Simulation summary

According to r2SCAN, LiCuNp2O2Te2 (P-4m2) has an electrons per atom (filled shells, Cu 3d) of 9.9, a band centre from the valence band top (filled shells, Cu 3d) of -2.48 eV, an electrons per atom (filled shells, Np 6d) of 1.5, a band centre from the valence band top (filled shells, Np 6d) of -4.57 eV, an electrons per atom (filled shells, Np 5f) of 4.2 and a band centre from the valence band top (filled shells, Np 5f) of -0.36 eV. According to r2SCAN shifted to the HSE06 gap, Na2BaNp2O7 (I4/mmm) has a refractive index at long wavelengths of 2.00, an electronic permittivity of 4.00, a refractive index at 589 nm of 2.07, a birefringence at long wavelengths of 0.027, a birefringence at 589 nm of 0.060 and an onset of direct absorption at 1 per μm of 2.97 eV. According to LC-ωPBE, ZnGa2GeN4 (Pm) has a calculated smallest direct gap of 7.687 eV. In experiments on ZnGa2GeN4 (alloy, P63mc), the band gap is 3.02 eV. At the r2SCAN level, SrCr6S8 (R-3) shows an elastic constant (C15) of 0.8 GPa. At the r2SCAN+U level, the (010) facet of Mg15TiV4O20 (P21/m) (on: cation) shows an adsorption energy of CO on a metal or metalloid ion of -1.38 eV, an adsorption energy of H2O on a metal or metalloid ion of -1.02 eV and an adsorption energy of CO on a metal or metalloid ion less that of H2O of -0.36 eV. At the PBEsol level, NbCuNi6 (Cmmm) (-1% isotropic strain within the (001) plane) shows a lowest optical phonon at the zone centre (negative if imaginary) of 101.1 cm⁻¹. At the PBEsol level, Mo3GaC2 (P63/mmc) shows a density of states within about 0.4 eV of the Fermi level of 0.658 states/eV per atom, a shear modulus (Hill average) of 115.1 GPa, a Young's modulus (Hill average) of 297.4 GPa, an elastic constant C11 of 390.2 GPa, an elastic constant C12 of 170.7 GPa and an elastic constant C13 of 166.6 GPa. At the r2SCAN level, CaPt2B2C (I4/mmm) shows a plasma frequency of 3.54 eV, a rms Fermi velocity of 6.97 ×10⁵ m/s, a resistivity times mean free path of 28.5 ×10⁻¹⁶ Ω m², a lowest plasma frequency of 3.52 eV, a highest plasma frequency of 3.55 eV and a resistivity times mean free path along best axis of 27.7 ×10⁻¹⁶ Ω m².